Within HSE06, MgGa2Se2S2 (R-3m) is found to have a calculated VBM–CBM gap of 1.03 eV.
Within r2SCAN, ThNiBeSi2 (I-4m2) is found to have a V/N of 15.5 Å3/atom.
orthorhombic NiCa (Cmcm) was studied in r2SCAN, where its E$_{form}$ equals -0.07 eV per atom.
Within r2SCAN+rVV10 with independent particles and HSE06's gap, tetragonal Sn$_{2}$InI$_{5}$ (I4/mcm) is found to have a high-frequency dielectric constant ε$_{∞}$ in the independent-particle approximation of 7.81, a polarization-dependent absorption edge shift of 0.14 eV, a maximum theoretical power conversion efficiency (PCE) of a solar absorber layer 30 nm thick of 5.3 % and a linear absorption coefficient at a wavelength of 589 nm of 0.03 per μm.
Within r2SCAN, tetragonal VB$_{2}$ (I4$_{1}$/amd) is found to have a minimum over directions of the r2SCAN phonon-limited resistivity ρ at 300 K of 12.38 μΩ cm, a ρ$_{max}$/ρ$_{min}$ over crystal directions in r2SCAN of 1.03, a ρ$_{ph}$(77 K) from Ziman's resistivity formula of 0.60 μΩ cm, a r2SCAN relative temperature coefficient of the electron-phonon resistivity, d(ln ρ)/dT, at 300 K of 0.469 % per K, a τ$_{Drude}$ (300 K, r2SCAN) of 11.0 fs and a plasma energy ħω_p (r2SCAN) of 5.94 eV.
Within LDA (VWN), 2H-SnS$_{2}$ (P$\bar{3}$m1) ((0001) biaxial strain, ε = -0.5%) is found to have a hole eff. mass (directional harmonic avg.) of 0.854 mₑ.
Within LDA, half-Heusler SnCoV is found to have a V/N of 15.3 Å3/atom.
RbBr3 (Pnma) was studied in G0W0 with spin-orbit coupling, where its calculated VBM–CBM gap equals 4.45 eV.
monoclinic URbO$_{3}$Cl (P2$_{1}$/m) was studied in r2SCAN, where its volumetric mass density equals 5.30 g/cc, its decomposition energy (negative if stable) equals -27 meV/atom and its cohesive energy E$_{c}$ equals 5.60 eV per atom.
Within r2SCAN+U, Mn3(BO3)2 (C2/m) is found to have a V/N of 10.8 Å3/atom. When Mn3(BO3)2 (Pnnm) is measured, the volume is 10.35 Å³/atom (diffraction).
monoclinic MnMgLa$_{2}$O$_{6}$ (P2$_{1}$/c) was studied in r2SCAN+U, where its bulk modulus equals 157 GPa.
SrAl4 (Fmmm) was studied in PET-OMAD-S (machine-learned potential), where its bulk modulus equals 52 GPa.